SrHf3S6 in C2/m by DFT (PBEsol) → volume 23.3 Å³ per atom
CaHfSiO5 in C2/c by r2SCAN meta-GGA → volume 12.7 Å³ per atom
CoO$_4$Te in I4$_1$md, tetragonal by r²SCAN+U → volume 11.2 Å³ per atom
Al$_3$Ta in P4/mmm, tetragonal by DFT (PBEsol) → volume 16.4 Å³ per atom [experimental value: Al3Ta (I4/mmm): volume = 15.75 Å³/atom (293 K, diffraction)]